First-principles data

yttrium palladium oxide YPd6O8 (#225)
functional: DFT-r2SCAN
imaginary part of the interband dielectric function at 0.5 eV: 3.0
imaginary part of the interband dielectric function at 0.75 eV: 1.9
imaginary part of the interband dielectric function at 1 eV: 1.5
imaginary part of the interband dielectric function at 1.25 eV: 0.84
imaginary part of the interband dielectric function at 1.5 eV: 0.63
imaginary part of the interband dielectric function at 2 eV: 5.7

Ni2O5S (#141)
functional: r²SCAN+U
ab-plane effective electron mass: 4.1 m0

Pm-3m CoAl(110) on P-62m CaP(10-10)
functional: r²SCAN+rVV10
shortest interatomic distance across the interface: 2.28 Å
interface dipole Δ: 2.33 eV

InGaBSb3 (Imm2)
functional: DFT-PBEsol
wavenumber of the lowest-lying optical phonon at the Brillouin zone centre (negative if imaginary): 36.43 cm-1

Y2NiAlO6 (P21/c), (001) surface, ending in half a plane of O over Y2O2, from the bulk band edges
functional: r²SCAN+U
E_vac − E_VBM: 6.3 eV

SrEuAg4Sn4 intermetallic (#99)
functional: DFT-PBEsol
heat of formation: -0.4 eV atom⁻¹

tetragonal ZrOS (P4/nmm), (001) surface
functional: DFT-r2SCAN
surface energy γ: 0.5 J/m2

Re3S4SnTe4 (#160), point defect Se_{S} (next to 3 Re), 1/16 substitution
functional: rev-vdW-DF2
remark: doubtful: it includes the strain energy of another functional's geometry
substitution energy: 0.6 eV

Hf2MoNi intermetallic (#225)
functional: DFT-r2SCAN
calculated energy gap including spin-orbit interaction: 0.00 eV

CGaSbY4 (#63)
functional: DFT-r2SCAN
yttrium 4d density of states at the Fermi energy per eV per yttrium atom: 0.15
gallium 4s density of states at the Fermi energy per eV per gallium atom: 0.005
gallium 4p density of states at the Fermi energy per eV per gallium atom: 0.13
carbon 2p density of states at the Fermi energy per eV per carbon atom: 0.022
antimony 5s density of states at the Fermi energy per eV per antimony atom: 0.003
antimony 5p density of states at the Fermi energy per eV per antimony atom: 0.017

copper gallium rhodium oxide CuGaRhO4 (#91)
functional: DFT-r2SCAN
rms atomic displacement of copper per Cartesian direction at 298 K: 0.105 Å
rms atomic displacement of gallium per Cartesian direction at 298 K: 0.068 Å
rms atomic displacement of rhodium per Cartesian direction at 298 K: 0.056 Å
rms atomic displacement of oxygen per Cartesian direction at 298 K: 0.071 Å

rubidium sodium copper hydride RbNaCu2H4 (#216)
functional: PET-OMat-S (machine-learned potential)
longitudinal wave speed cL in a polycrystal: 3.773 km/s
transverse elastic wave velocity in the polycrystal: 1.728 km/s
ΘD (elastic): 242.0 K

Al2Co2Mn2PtRh (#115)
functional: DFT-r2SCAN
remark: metallic, and in good metals electrons carry most of the heat
bulk-to-shear modulus ratio: 2.02
compressional wave velocity: 5.69 km/s
shear-wave speed cs: 3.11 km/s
average elastic wave velocity vm: 3.47 km/s
Debye temp.: 440 K
minimal lattice thermal conductivity (k_min): 1.2 W/m·K

Co13Pt3 (P-6m2)
functional: DFT-r2SCAN
dω/dP of the highest-frequency phonon: 2.9 cm-1/GPa
−∂ln ν/∂ln V for the topmost phonon mode: 2.33
minimum phonon Gruneisen parameter with a low-frequency cutoff of 50 cm-1: 1.4
K: 220 GPa

O3Te (#63)
functional: r²SCAN+rVV10
heat of formation: -0.9 eV atom⁻¹
experiment: O3Te (R-3c): formation enthalpy -83.6 kcal/mol

BaCu2F2Se2Sr (#99), point defect La_{Sr}
functional: r²SCAN with HSE06 band edges
remark: further charges may be stable
unpaired electron number in the q = +1 state: 0.00
unpaired electron number in the q = 0 state: 1

sodium mercury arsenide NaHgAs (#139)
functional: G0W0@HSE06 with spin-orbit coupling
signed inversion gap at the G0W0 level (negative when bands are inverted): 2.48 eV
G0W0 class margin: 2.48 eV
lasting inversion energy from one-shot GW: 2.48 eV

zirconium nickel nitride Zr4Ni2N (#227)
functional: DFT-r2SCAN
vibrational Helmholtz energy A_vib at 50 K: 38 meV/atom
vibrational Helmholtz energy A_vib at 100 K: 35 meV/atom
vibrational Helmholtz energy A_vib at 200 K: 18 meV/atom
vibrational Helmholtz energy A_vib at 298 K: -9 meV/atom
vibrational Helmholtz energy A_vib at 600 K: -134 meV/atom
vibrational Helmholtz energy A_vib at 1000 K: -358 meV/atom

Mg3S2Se (#71), point defect v_{Se}
functional: DFT-HSE06
remark: further charges may be stable
ε(2+/+) − Ev: 1.86 eV
Ec − ε(2+/+): 1.37 eV
ε(+/0) − Ev: 2.24 eV
Ec − ε(+/0): 0.98 eV

SSe2Ta2 (#11)
functional: DFT-r2SCAN
shear elastic modulus: 47 GPa
elastic modulus: 118 GPa

Hg6SSeTe4 (#5)
functional: DFT-PBEsol
remark: doubtful: two programs disagree under PBEsol
electron band mass: 0.31 m0

calcium magnesium selenide Ca3MgSe4 (#123), hole transport
functional: HSE06 + SOC
S (600 K, doping 1e+18 cm⁻³): 576 μV K⁻¹
S (600 K, doping 1e+19 cm⁻³): 379 μV K⁻¹
S (600 K, doping 1e+20 cm⁻³): 192 μV K⁻¹
S (600 K, doping 1e+21 cm⁻³): 54 μV K⁻¹

Pd2Pt3Sn2 (C2/m)
functional: DFT-r2SCAN
heat of formation: -0.4 eV atom⁻¹

Fe2CoPt6 intermetallic (#69)
functional: DFT-r2SCAN
μ_Fe: 3.43 μB
μ_Co: 2.19 μB

La5In3Br (P63/mcm)
functional: DFT-r2SCAN
cell volume per atom: 32 Å^3/atom
experiment: volume 31.74 Å³/atom (293 K, diffraction)

zirconium titanium carbide Zr4TiC5 (#139), (110) surface plane, t_film = 4.6 Å
functional: DFT-HSE06
calculated band gap: 0.0 eV

potassium barium molybdenum oxide K2BaMo2O8 (#166)
functional: DFT-r2SCAN
calculated band gap: 4.9 eV

As2CaK2O7 (#14)
functional: DFT-r2SCAN
energy separation ΔE to the next valence band: 0.00 eV

La4AuIn intermetallic (#123)
functional: DFT-PBEsol
cell volume per atom: 29 Å^3/atom

CLaRh2Si2 (#139), constrained to the LaRh2Si2N lattice
functional: MS0
density of states within about 0.2 eV of the Fermi energy: 0.400 states/eV per atom

Hg3(SO4)2(OH)2·H2O (#15)
functional: r²SCAN+rVV10 shifted to the HSE06 gap
refractive index n (λ → ∞): 1.81
ε_inf: 3.27
optical constant n at 589 nm: 1.84
long-wavelength refractive-index anisotropy: 0.102
optical anisotropy Δn (589 nm): 0.113
Abbe number: 42

Cu2AlBTe4 (I-4), interstitial H
functional: r²SCAN, against HSE06's band edges
donor ionisation energy (EC − ED): 1.74 eV
acceptor level position above Ev: 0.18 eV
ionisation energy of the defect's deepest level with respect to the closer band edge: 0.18 eV
formation energy of H_i⁺ at the VBM: 1.42 eV